Simulation summary

With first-order quasi-harmonic phonons in HSE06 (with r2SCAN's k-mesh correction), we obtain for FeB-type HfSi (space group Pnma) a mean linear thermal expansion at 300 K by HSE06 of 7.3 10⁻⁶/K, a mean linear thermal expansion from 300 to 1000 K by HSE06 of 7.96 10⁻⁶/K, a mean Grüneisen parameter at 300 K by HSE06 of 1.59, a thermal pressure coefficient at 300 K by HSE06 of 3.42 MPa/K, a Reuss bulk modulus at 300 K by HSE06 of 154.1 GPa and a heat capacity at constant pressure at 300 K by HSE06 of 44.8 J/(mol K).
Calculations on NiCu$_2$Zn (space group P4/mmm) with first-order quasi-harmonic phonons in HSE06 (with r2SCAN's k-mesh correction) yield a mean linear thermal expansion at 300 K by HSE06 of 16.0 10⁻⁶/K, a mean linear thermal expansion from 300 to 1000 K by HSE06 of 16.7 10⁻⁶/K, a mean Grüneisen parameter at 300 K by HSE06 of 1.99, a thermal pressure coefficient at 300 K by HSE06 of 6.56 MPa/K, a Reuss bulk modulus at 300 K by HSE06 of 130.8 GPa and a heat capacity at constant pressure at 300 K by HSE06 of 97.6 J/(mol K).
Measurements on Ti3AlC2 (P63/mmc) find a linear thermal expansion coefficient of 9 10⁻⁶/K (312 MAX phase, polycrystal, dilatometry) and a bulk modulus of 165 GPa (295 K). With first-order quasi-harmonic phonons in HSE06 (with r2SCAN's k-mesh correction), we obtain for Ti3AlC2 (space group P63/mmc) a mean linear thermal expansion at 300 K by HSE06 of 6.1 10⁻⁶/K, a mean linear thermal expansion from 300 to 1000 K by HSE06 of 7.4 10⁻⁶/K, a mean Grüneisen parameter at 300 K by HSE06 of 1.28, a thermal pressure coefficient at 300 K by HSE06 of 3.12 MPa/K, a Reuss bulk modulus at 300 K by HSE06 of 168.3 GPa and a heat capacity at constant pressure at 300 K by HSE06 of 111.6 J/(mol K).
Calculations on Mg$_4$P$_6$N$_{12}$Te (space group I$\bar{4}$3m) with first-order quasi-harmonic phonons in HSE06 (with r2SCAN's k-mesh correction) yield a mean linear thermal expansion at 300 K by HSE06 of 2.4 10⁻⁶/K, a mean linear thermal expansion from 300 to 1000 K by HSE06 of 3.9 10⁻⁶/K, a mean Grüneisen parameter at 300 K by HSE06 of 0.59, a thermal pressure coefficient at 300 K by HSE06 of 1.10 MPa/K, a Reuss bulk modulus at 300 K by HSE06 of 151.8 GPa and a heat capacity at constant pressure at 300 K by HSE06 of 338 J/(mol K).
With first-order quasi-harmonic phonons in HSE06 (with r2SCAN's k-mesh correction), we obtain for Cu2MgSiSe4 (space group Pmn21) a mean linear thermal expansion at 300 K by HSE06 of 10.5 10⁻⁶/K, a mean linear thermal expansion from 300 to 1000 K by HSE06 of 11.2 10⁻⁶/K, a mean Grüneisen parameter at 300 K by HSE06 of 1.09, a thermal pressure coefficient at 300 K by HSE06 of 1.86 MPa/K, a Reuss bulk modulus at 300 K by HSE06 of 57.3 GPa and a heat capacity at constant pressure at 300 K by HSE06 of 186.4 J/(mol K).
Calculations on TiNb3O6 (space group R-3) with first-order quasi-harmonic phonons in HSE06 (with r2SCAN's k-mesh correction) yield a mean linear thermal expansion at 300 K by HSE06 of 4.6 10⁻⁶/K, a mean linear thermal expansion from 300 to 1000 K by HSE06 of 5.8 10⁻⁶/K, a mean Grüneisen parameter at 300 K by HSE06 of 0.96, a thermal pressure coefficient at 300 K by HSE06 of 2.30 MPa/K, a Reuss bulk modulus at 300 K by HSE06 of 164.8 GPa and a heat capacity at constant pressure at 300 K by HSE06 of 189 J/(mol K).
With first-order quasi-harmonic phonons in HSE06 (with r2SCAN's k-mesh correction), we obtain for Ba$_2$HBr$_2$F (space group P4/nmm) a mean linear thermal expansion at 300 K by HSE06 of 25.1 10⁻⁶/K, a mean Grüneisen parameter at 300 K by HSE06 of 1.72, a thermal pressure coefficient at 300 K by HSE06 of 2.40 MPa/K, a Reuss bulk modulus at 300 K by HSE06 of 29.4 GPa, a heat capacity at constant pressure at 300 K by HSE06 of 135.6 J/(mol K) and a volume at 300 K with vibrations by HSE06 of 26.35 Å³ per atom.
Experiment gives NiAl (Pm-3m) a linear thermal expansion coefficient of 15 10⁻⁶/K, a bulk modulus of 158 GPa and a heat capacity of 45.9 J/(mol K) (300 K). With first-order quasi-harmonic phonons in HSE06 (with r2SCAN's k-mesh correction), we obtain for beta-nickel monoaluminide (NiAl) a mean linear thermal expansion at 300 K by HSE06 of 12.3 10⁻⁶/K, a mean linear thermal expansion from 300 to 1000 K by HSE06 of 13.3 10⁻⁶/K, a mean Grüneisen parameter at 300 K by HSE06 of 1.95, a thermal pressure coefficient at 300 K by HSE06 of 6.16 MPa/K, a Reuss bulk modulus at 300 K by HSE06 of 162.5 GPa and a heat capacity at constant pressure at 300 K by HSE06 of 46.0 J/(mol K).
With first-order quasi-harmonic phonons in HSE06 (with r2SCAN's k-mesh correction), we obtain for Ba$_3$CrN$_3$ (space group P6$_3$/m) a mean linear thermal expansion at 300 K by HSE06 of 12.6 10⁻⁶/K, a mean linear thermal expansion from 300 to 1000 K by HSE06 of 12.66 10⁻⁶/K, a mean Grüneisen parameter at 300 K by HSE06 of 0.50, a thermal pressure coefficient at 300 K by HSE06 of 0.73 MPa/K, a Reuss bulk modulus at 300 K by HSE06 of 17.4 GPa and a heat capacity at constant pressure at 300 K by HSE06 of 147.0 J/(mol K).
When ZnS (F-43m) is measured, the linear thermal expansion coefficient is 6.8 10⁻⁶/K (sphalerite), the Grüneisen parameter is -0.14 (zincblende, low-temperature limit, from thermal expansion), the bulk modulus is 77.1 GPa (sphalerite, 298 K, adiabatic, from single-crystal constants) and the heat capacity is 46 J/(mol K) (sphalerite). With first-order quasi-harmonic phonons in HSE06 (with r2SCAN's k-mesh correction), we obtain for sphalerite (zinc(II) sulfide) (ZnS) a mean linear thermal expansion at 300 K by HSE06 of 7.2 10⁻⁶/K, a mean linear thermal expansion from 300 to 1000 K by HSE06 of 8.1 10⁻⁶/K, a mean Grüneisen parameter at 300 K by HSE06 of 0.85, a thermal pressure coefficient at 300 K by HSE06 of 1.59 MPa/K, a Reuss bulk modulus at 300 K by HSE06 of 72.8 GPa and a heat capacity at constant pressure at 300 K by HSE06 of 45.4 J/(mol K).
With first-order quasi-harmonic phonons in HSE06 (with r2SCAN's k-mesh correction), we obtain for YCoC2 (space group Amm2) a mean linear thermal expansion at 300 K by HSE06 of 7.1 10⁻⁶/K, a mean linear thermal expansion from 300 to 1000 K by HSE06 of 8.4 10⁻⁶/K, a mean Grüneisen parameter at 300 K by HSE06 of 1.41, a thermal pressure coefficient at 300 K by HSE06 of 3.60 MPa/K, a Reuss bulk modulus at 300 K by HSE06 of 165.9 GPa and a heat capacity at constant pressure at 300 K by HSE06 of 73.6 J/(mol K).
With first-order quasi-harmonic phonons in HSE06 (with r2SCAN's k-mesh correction), we obtain for BaY2Si3O10 (space group P21/m) a mean linear thermal expansion at 300 K by HSE06 of 4.9 10⁻⁶/K, a mean linear thermal expansion from 300 to 1000 K by HSE06 of 6.1 10⁻⁶/K, a mean Grüneisen parameter at 300 K by HSE06 of 0.66, a thermal pressure coefficient at 300 K by HSE06 of 1.38 MPa/K, a Reuss bulk modulus at 300 K by HSE06 of 92.1 GPa and a heat capacity at constant pressure at 300 K by HSE06 of 277 J/(mol K).
Calculations on Sr$_4$GeSi$_3$O$_8$(OH)$_8$ (space group P2) with first-order quasi-harmonic phonons in HSE06 (with r2SCAN's k-mesh correction) yield a mean linear thermal expansion at 300 K by HSE06 of 12.4 10⁻⁶/K, a mean linear thermal expansion from 300 to 1000 K by HSE06 of 14.3 10⁻⁶/K, a mean Grüneisen parameter at 300 K by HSE06 of 1.19, a thermal pressure coefficient at 300 K by HSE06 of 2.54 MPa/K, a Reuss bulk modulus at 300 K by HSE06 of 65.8 GPa and a heat capacity at constant pressure at 300 K by HSE06 of 461 J/(mol K).
Calculations on Pm$_3$Pd$_{20}$P$_6$ (space group Fm$\bar{3}$m) with first-order quasi-harmonic phonons in HSE06 (with r2SCAN's k-mesh correction) yield a mean linear thermal expansion at 300 K by HSE06 of 13.5 10⁻⁶/K, a mean linear thermal expansion from 300 to 1000 K by HSE06 of 14.1 10⁻⁶/K, a mean Grüneisen parameter at 300 K by HSE06 of 2.56, a thermal pressure coefficient at 300 K by HSE06 of 6.40 MPa/K, a Reuss bulk modulus at 300 K by HSE06 of 151.4 GPa and a heat capacity at constant pressure at 300 K by HSE06 of 713 J/(mol K).
Calculations on AlSiCN (space group Pmn2$_1$) with first-order quasi-harmonic phonons in HSE06 (with r2SCAN's k-mesh correction) yield a mean linear thermal expansion at 300 K by HSE06 of 2.7 10⁻⁶/K, a mean linear thermal expansion from 300 to 1000 K by HSE06 of 4.4 10⁻⁶/K, a mean Grüneisen parameter at 300 K by HSE06 of 0.76, a thermal pressure coefficient at 300 K by HSE06 of 1.72 MPa/K, a Reuss bulk modulus at 300 K by HSE06 of 215.4 GPa and a heat capacity at constant pressure at 300 K by HSE06 of 57.2 J/(mol K).
Measurements on SiC (6H, P63mc) find a heat capacity of 27 J/(mol K) (300 K). Measurements on SiC (cubic, F-43m) find a bulk modulus of 210 GPa (293 K, polycrystal average from single-crystal data). Measurements on SiC (phase not stated) find a Grüneisen parameter of 0.76 (300 K). Measurements on SiC (α, P63mc) find a linear thermal expansion coefficient of 4.4 10⁻⁶/K (ceramic, 298 to 1273 K). Calculations on 2H-SiC (space group P63mc) with first-order quasi-harmonic phonons in HSE06 (with r2SCAN's k-mesh correction) yield a mean linear thermal expansion at 300 K by HSE06 of 2.1 10⁻⁶/K, a mean linear thermal expansion from 300 to 1000 K by HSE06 of 3.9 10⁻⁶/K, a mean Grüneisen parameter at 300 K by HSE06 of 0.69, a thermal pressure coefficient at 300 K by HSE06 of 1.47 MPa/K, a Reuss bulk modulus at 300 K by HSE06 of 227.5 GPa and a heat capacity at constant pressure at 300 K by HSE06 of 26.6 J/(mol K).
Experiment gives Y2Si2O7 (C2/m) a linear thermal expansion coefficient of 4.73 10⁻⁶/K (powder, 298.15 to 1773.15 K, high-temperature X-ray diffraction). Experiment gives Y2Si2O7 (γ, P21/c) a bulk modulus of 112 GPa (ceramic). With first-order quasi-harmonic phonons in HSE06 (with r2SCAN's k-mesh correction), we obtain for thortveitite-type YDS (Y2Si2O7) a mean linear thermal expansion at 300 K by HSE06 of 2.1 10⁻⁶/K, a mean linear thermal expansion from 300 to 1000 K by HSE06 of 3.3 10⁻⁶/K, a mean Grüneisen parameter at 300 K by HSE06 of 0.42, a thermal pressure coefficient at 300 K by HSE06 of 0.91 MPa/K, a Reuss bulk modulus at 300 K by HSE06 of 144.7 GPa and a heat capacity at constant pressure at 300 K by HSE06 of 188 J/(mol K).
With first-order quasi-harmonic phonons in HSE06 (with r2SCAN's k-mesh correction), we obtain for 3R-copper scandium oxide (CuScO2) a mean linear thermal expansion at 300 K by HSE06 of 4.9 10⁻⁶/K, a mean linear thermal expansion from 300 to 1000 K by HSE06 of 6.3 10⁻⁶/K, a mean Grüneisen parameter at 300 K by HSE06 of 0.79, a thermal pressure coefficient at 300 K by HSE06 of 2.01 MPa/K, a Reuss bulk modulus at 300 K by HSE06 of 137.1 GPa and a heat capacity at constant pressure at 300 K by HSE06 of 78.8 J/(mol K).
With first-order quasi-harmonic phonons in HSE06 (with r2SCAN's k-mesh correction), we obtain for YNiGe (space group Pnma) a mean linear thermal expansion at 300 K by HSE06 of 12.1 10⁻⁶/K, a mean linear thermal expansion from 300 to 1000 K by HSE06 of 12.6 10⁻⁶/K, a mean Grüneisen parameter at 300 K by HSE06 of 1.76, a thermal pressure coefficient at 300 K by HSE06 of 3.97 MPa/K, a Reuss bulk modulus at 300 K by HSE06 of 105.6 GPa and a heat capacity at constant pressure at 300 K by HSE06 of 73.5 J/(mol K).
With first-order quasi-harmonic phonons in HSE06 (with r2SCAN's k-mesh correction), we obtain for HfZr$_2$C$_3$ (space group Immm) a mean linear thermal expansion at 300 K by HSE06 of 5.7 10⁻⁶/K, a mean linear thermal expansion from 300 to 1000 K by HSE06 of 6.8 10⁻⁶/K, a mean Grüneisen parameter at 300 K by HSE06 of 1.67, a thermal pressure coefficient at 300 K by HSE06 of 4.06 MPa/K, a Reuss bulk modulus at 300 K by HSE06 of 234.1 GPa and a heat capacity at constant pressure at 300 K by HSE06 of 114.0 J/(mol K).
Calculations on spinel CuInSnS$_4$ (space group Imma) with first-order quasi-harmonic phonons in HSE06 (with r2SCAN's k-mesh correction) yield a mean linear thermal expansion at 300 K by HSE06 of 13.5 10⁻⁶/K, a mean linear thermal expansion from 300 to 1000 K by HSE06 of 14.3 10⁻⁶/K, a mean Grüneisen parameter at 300 K by HSE06 of 1.62, a thermal pressure coefficient at 300 K by HSE06 of 2.92 MPa/K, a Reuss bulk modulus at 300 K by HSE06 of 69.0 GPa and a heat capacity at constant pressure at 300 K by HSE06 of 163.1 J/(mol K).
With first-order quasi-harmonic phonons in HSE06 (with r2SCAN's k-mesh correction), we obtain for kesterite Ag2ZnGeS4 (space group I-4) a mean linear thermal expansion at 300 K by HSE06 of 8.9 10⁻⁶/K, a mean linear thermal expansion from 300 to 1000 K by HSE06 of 9.7 10⁻⁶/K, a mean Grüneisen parameter at 300 K by HSE06 of 0.93, a thermal pressure coefficient at 300 K by HSE06 of 1.61 MPa/K, a Reuss bulk modulus at 300 K by HSE06 of 58.8 GPa and a heat capacity at constant pressure at 300 K by HSE06 of 184.0 J/(mol K).
Experiment gives GaF3 (R-3c) a bulk modulus of 28 GPa (powder, angle-dispersive X-ray diffraction up to 10 GPa), a heat capacity of 89 J/(mol K) (298.15 K) and a volume of 11.77 Å³/atom (293 K, diffraction). Calculations on rhombohedral gallium trifluoride (GaF3) with first-order quasi-harmonic phonons in HSE06 (with r2SCAN's k-mesh correction) yield a mean linear thermal expansion at 300 K by HSE06 of 22.4 10⁻⁶/K, a mean Grüneisen parameter at 300 K by HSE06 of 0.71, a thermal pressure coefficient at 300 K by HSE06 of 1.96 MPa/K, a Reuss bulk modulus at 300 K by HSE06 of 28.4 GPa, a heat capacity at constant pressure at 300 K by HSE06 of 83.2 J/(mol K) and a volume at 300 K with vibrations by HSE06 of 12.57 Å³ per atom.
Measurements on AlBO3 (R-3c) find a bulk modulus of 207.2 GPa (synchrotron powder XRD in a diamond anvil cell at room temperature). Calculations on calcite-type AlBO3 (space group R-3c) with first-order quasi-harmonic phonons in HSE06 (with r2SCAN's k-mesh correction) yield a mean linear thermal expansion at 300 K by HSE06 of 5.4 10⁻⁶/K, a mean linear thermal expansion from 300 to 1000 K by HSE06 of 7.2 10⁻⁶/K, a mean Grüneisen parameter at 300 K by HSE06 of 1.17, a thermal pressure coefficient at 300 K by HSE06 of 3.41 MPa/K, a Reuss bulk modulus at 300 K by HSE06 of 210.2 GPa and a heat capacity at constant pressure at 300 K by HSE06 of 70.0 J/(mol K).
Calculations on GaSiPN$_4$ (space group I2$_1$2$_1$2$_1$) with first-order quasi-harmonic phonons in HSE06 (with r2SCAN's k-mesh correction) yield a mean linear thermal expansion at 300 K by HSE06 of 1.9 10⁻⁶/K, a mean linear thermal expansion from 300 to 1000 K by HSE06 of 3.4 10⁻⁶/K, a mean Grüneisen parameter at 300 K by HSE06 of 0.60, a thermal pressure coefficient at 300 K by HSE06 of 1.42 MPa/K, a Reuss bulk modulus at 300 K by HSE06 of 247.8 GPa and a heat capacity at constant pressure at 300 K by HSE06 of 98.7 J/(mol K).
In experiments on SiO2 (C2/c), the Grüneisen parameter is 0.41 (coesite), the bulk modulus is 94 GPa (polycrystal) and the heat capacity is 10.75 cal/(mol K) (coesite, 298 K). In experiments on SiO2 (amorphous, silica glass), the linear thermal expansion coefficient is 0.55 10⁻⁶/K. With first-order quasi-harmonic phonons in HSE06 (with r2SCAN's k-mesh correction), we obtain for coesite (silicon dioxide) (SiO2) (space group C2/c) a mean linear thermal expansion at 300 K by HSE06 of 0.1 10⁻⁶/K, a mean linear thermal expansion from 300 to 1000 K by HSE06 of 1.4 10⁻⁶/K, a mean Grüneisen parameter at 300 K by HSE06 of 0.010, a thermal pressure coefficient at 300 K by HSE06 of 0.02 MPa/K, a Reuss bulk modulus at 300 K by HSE06 of 107.7 GPa and a heat capacity at constant pressure at 300 K by HSE06 of 44.1 J/(mol K).
With first-order quasi-harmonic phonons in HSE06 (with r2SCAN's k-mesh correction), we obtain for ZnCN2 (space group I-42d) a mean linear thermal expansion at 300 K by HSE06 of 1.5 10⁻⁶/K, a mean linear thermal expansion from 300 to 1000 K by HSE06 of 2.6 10⁻⁶/K, a mean Grüneisen parameter at 300 K by HSE06 of 0.13, a thermal pressure coefficient at 300 K by HSE06 of 0.27 MPa/K, a Reuss bulk modulus at 300 K by HSE06 of 59.6 GPa and a heat capacity at constant pressure at 300 K by HSE06 of 65.6 J/(mol K).
Calculations on Ca$_6$HfO$_8$ (space group Fm$\bar{3}$m) with first-order quasi-harmonic phonons in HSE06 (with r2SCAN's k-mesh correction) yield a mean linear thermal expansion at 300 K by HSE06 of 11.4 10⁻⁶/K, a mean linear thermal expansion from 300 to 1000 K by HSE06 of 12.8 10⁻⁶/K, a mean Grüneisen parameter at 300 K by HSE06 of 1.52, a thermal pressure coefficient at 300 K by HSE06 of 3.57 MPa/K, a Reuss bulk modulus at 300 K by HSE06 of 101.8 GPa and a heat capacity at constant pressure at 300 K by HSE06 of 314 J/(mol K).
Calculations on Mg3SeS2 (space group Cc) with first-order quasi-harmonic phonons in HSE06 (with r2SCAN's k-mesh correction) yield a mean linear thermal expansion at 300 K by HSE06 of 5.7 10⁻⁶/K, a mean linear thermal expansion from 300 to 1000 K by HSE06 of 6.7 10⁻⁶/K, a mean Grüneisen parameter at 300 K by HSE06 of 0.60, a thermal pressure coefficient at 300 K by HSE06 of 0.93 MPa/K, a Reuss bulk modulus at 300 K by HSE06 of 54.3 GPa and a heat capacity at constant pressure at 300 K by HSE06 of 133.8 J/(mol K).
With first-order quasi-harmonic phonons in HSE06 (with r2SCAN's k-mesh correction), we obtain for ZrW2N4 (space group Cc) a mean linear thermal expansion at 300 K by HSE06 of 3.4 10⁻⁶/K, a mean linear thermal expansion from 300 to 1000 K by HSE06 of 4.4 10⁻⁶/K, a mean Grüneisen parameter at 300 K by HSE06 of 1.16, a thermal pressure coefficient at 300 K by HSE06 of 2.87 MPa/K, a Reuss bulk modulus at 300 K by HSE06 of 280.1 GPa and a heat capacity at constant pressure at 300 K by HSE06 of 119.7 J/(mol K).
With first-order quasi-harmonic phonons in HSE06 (with r2SCAN's k-mesh correction), we obtain for MgAl$_2$GeN$_4$ (space group Pmn2$_1$) a mean linear thermal expansion at 300 K by HSE06 of 3.5 10⁻⁶/K, a mean linear thermal expansion from 300 to 1000 K by HSE06 of 5.2 10⁻⁶/K, a mean Grüneisen parameter at 300 K by HSE06 of 0.80, a thermal pressure coefficient at 300 K by HSE06 of 1.92 MPa/K, a Reuss bulk modulus at 300 K by HSE06 of 183.5 GPa and a heat capacity at constant pressure at 300 K by HSE06 of 128.0 J/(mol K).
Calculations on inverse spinel magnesium orthostannate (Mg2SnO4) (space group Imma) with first-order quasi-harmonic phonons in HSE06 (with r2SCAN's k-mesh correction) yield a mean linear thermal expansion at 300 K by HSE06 of 7.0 10⁻⁶/K, a mean linear thermal expansion from 300 to 1000 K by HSE06 of 8.8 10⁻⁶/K, a mean Grüneisen parameter at 300 K by HSE06 of 1.13, a thermal pressure coefficient at 300 K by HSE06 of 2.99 MPa/K, a Reuss bulk modulus at 300 K by HSE06 of 140.7 GPa and a heat capacity at constant pressure at 300 K by HSE06 of 130.9 J/(mol K).